[r2SCAN meta-GGA] MgTa3H4 (space group P2/m): E_f = -0.05 eV atom⁻¹
[r2SCAN meta-GGA] AgTcO2F4 (space group P-421m): E_f = -1.74 eV atom⁻¹
[r2SCAN meta-GGA] Mn3Cu3GeAs2 (space group P4/nmm): E_f = -0.21 eV atom⁻¹
[DFT (PBE)] Mg2Hf2Zr3O12 (space group P1): E_f = -3.25 eV atom⁻¹
[r2SCAN meta-GGA] TiAl (space group P-3m1): E_f = -0.16 eV atom⁻¹ [observed: TiAl (δ): formation enthalpy = -73.9 kJ/mol]
[r2SCAN meta-GGA] Si3P2 (space group C2/m): E_f = -0.11 eV atom⁻¹
[HSE06 hybrid DFT] antifluorite Na2Se: E_f = -1.18 eV atom⁻¹ [observed: formation enthalpy = -342 kJ/mol (298 K, thermochemical tables)]
[r2SCAN meta-GGA] BaSrMgTeO6 (space group F-43m): E_f = -2.52 eV atom⁻¹
[r²SCAN+U] Co2O3 (space group C2/m): E_f = -1.11 eV atom⁻¹
[r²SCAN+rVV10] ScB3C3 (space group P6322): E_f = -0.32 eV atom⁻¹
[r²SCAN+rVV10] Sc2GeF8 (space group Imm2): E_f = -3.70 eV atom⁻¹
[r2SCAN meta-GGA] Cs2YInF6 (space group Fm-3m): E_f = -3.30 eV atom⁻¹
[r²SCAN+rVV10] GdBiTe3 (space group R3m): E_f = -0.93 eV atom⁻¹
[r²SCAN+rVV10] Sc3Zr2P4 (space group C2/m): E_f = -1.46 eV atom⁻¹
[r2SCAN meta-GGA] TiTaCo6 (space group P-6m2): E_f = -0.06 eV atom⁻¹
[r2SCAN meta-GGA] CsSbN2 (space group C2/c): E_f = 0.30 eV atom⁻¹